Simulation summary

scheelite-type hafnium silicate was studied in r2SCAN, averaged at 300 K, where its average effective mass of holes equals 2.29 m_0.
Within r2SCAN, RbTl₄Br₅ [P3m1] is found to have a ρ of 5.33 g cm⁻³, a signed distance to the hull of all other phases (positive above) of 53 meV atom⁻¹ and an atomization energy per atom of 2.70 eV/atom.
KAl(CN2)2 [I4/mcm] was studied in HSE06, where its computed smallest direct gap equals 5.11 eV.
LaHfP₂ [R3̄m] was studied in r2SCAN, where its formation energy equals -1.60 eV/atom.
Ba₂CuPO [P6₃/mmc] was studied in r2SCAN, where its formation energy equals -1.61 eV/atom.
Within r2SCAN, U2VN4 [I4/mmm] is found to have a mean atomic volume of 12.3 Å³ per atom.
Experimentally, K2PdP2 (Cmcm) has a density of 3.142 g/cm³ (K2PdAs2 type, X-ray). Within r2SCAN, K₂PdP₂ [Cmcm] is found to have a ρ of 3.33 g cm⁻³, a signed distance to the hull of all other phases (positive above) of 207 meV atom⁻¹, an atomization energy per atom of 2.95 eV/atom and a density of states at the Fermi energy of 0.54 per eV per atom.
In experiments on TiO2 (I41/amd), the bulk modulus is 178 GPa (powder, high-pressure X-ray diffraction). anatase titanium dioxide [I4₁/amd] was studied in PET-OMAD-S (machine-learned potential), where its bulk modulus K equals 190 GPa.
TlF (thallium fluoride) [P2₁3] was studied in HSE06, where its computed energy gap equals 3.76 eV.
MoTiC₂ [R3̄m] was studied in LDA (remark: doubtful: it includes the strain energy of another functional's geometry), where its formation energy equals -0.52 eV/atom.
CaAu₂ [I4/mmm] was studied in anisotropic Eliashberg theory in PBEsol, where its Tc obtained by solving the anisotropic Eliashberg equations equals 0.0 K.
AuAg₂In [P3m1] was studied in PBEsol, where its lowest ω_opt(Γ) (< 0 if imaginary) equals 46.62 cm⁻¹, its e-ph resistivity at 300 K (I ∥ ab) equals 6.728 μΩ-cm, its phonon-limited electrical resistivity ρc at 300 K equals 5.523 μΩ-cm, its electron-phonon mass enhancement parameter λ equals 0.250 and its electron mean free path λ (300 K) equals 21.40 nm.
A sheet of C (two layers, parallel, C over C) was studied in rev-vdW-DF2, where its interlayer binding energy Eb of the two sheets equals 0.270 J/m².
A (0001)-oriented surface of K₃P (potassium phosphide) [P6₃/mmc] (4.9 Å film) was studied in PBEsol (remark: doubtful: it includes the strain energy of another functional's geometry), where its surface energy equals 0.20 J/m².
NaNGeO [R3m] was studied in r2SCAN (remark: doubtful), where its average distance from each atom to its closest neighbor equals 1.854 angstrom and its avg. NN distance at the Ge site (2 neighbors) equals 1.658 angstrom.
HfNbCN [I4₁md] was studied in PBEsol (remark: without LO-TO splitting), where its highest phonon wavenumber at q = 0 (without LO–TO splitting) equals 638 cm⁻¹.
Cs₂As₄O₇ [C2] was studied in r2SCAN, where its ρ equals 3.83 g cm⁻³, its signed distance to the hull of all other phases (positive above) equals 9 meV atom⁻¹ and its atomization energy per atom equals 3.99 eV/atom.
BaAgTeCl [P4/nmm] was studied in r2SCAN+rVV10, where its magnetization M equals 0.00 μB/atom.
Cs₃TeI [Pm3̄m] was studied in HSE06, where its computed smallest direct gap equals 1.99 eV.
Within r2SCAN-D4, Ni(pyz)2(SiF₆) is found to have a −ΔE_ads(CO₂) of 55.7 kJ/mol, a −ΔE_ads(C₂H₂) of 54.6 kJ/mol and a xenon binding strength of 29.2 kJ/mol.
CaSe (calcium selenide) [P6₃/mmc] was studied in PBEsol, where its me* equals 0.52 m_0.
Within PBEsol, a neutral missing Cd atom (V_Cd) (site 3 of 3) in CdZnO₂ [P3m1] (36-atom cell, from the pure elements) is found to have a defect formation enthalpy ΔHf of 4.90 eV.
Within PET-OMat-S (machine-learned potential), RuCoSi₂ [P4/mmm] is found to have a mean atomic volume of 11.8 Å³ per atom.
RhRu₃ [P6̄m2] was studied in MACE-MPA-0 (machine-learned potential), where its lowest ω_opt(Γ) (< 0 if imaginary) equals 126.8 cm⁻¹.
Experiment gives SnSb2Te4 (R-3m) a density of 6.493 g/cm³ (trigonal, calculated from lattice parameters). Within optB86b-vdW, SnSb2Te4 [R-3m] is found to have a ρ of 6.40 g cm⁻³ and a signed distance to the hull of all other phases (positive above) of -1 meV atom⁻¹.
A two-dimensional structure of SnO (tin monoxide) [Pmn2₁] (2 layers) was studied in rVV10, where its energy of cleavage equals 0.42 J/m².
Within r2SCAN, La₄Y₂O₆Te₃ [I4/mmm] is found to have a ρ of 6.28 g cm⁻³, a signed distance to the hull of all other phases (positive above) of 14 meV atom⁻¹ and an atomization energy per atom of 6.46 eV/atom.
Within r2SCAN, Rb₂LiWBr₆ [P6̄m2] is found to have a formation energy of -1.36 eV/atom.
Within r2SCAN+U, CuMnF₄ [P2₁/c] is found to have a ρ of 4.78 g cm⁻³ and a signed distance to the hull of all other phases (positive above) of 11 meV atom⁻¹.
Within PET-OMat-S (machine-learned potential), fluorite cadmium fluoride [Fm3̄m] (+0.8% biaxial strain in the (001) plane) is found to have a strain energy of 0.909 meV atom⁻¹ and a half-trace of the in-plane stress tensor (compression negative) of 1.312 GPa.
Within PBE0, ScAl₂N₃ [P3m1] is found to have a computed minimum direct energy gap of 5.004 eV.
Rb₂NaGdF₆ [I4/m] was studied in HSE06, where its computed smallest direct gap equals 8.45 eV.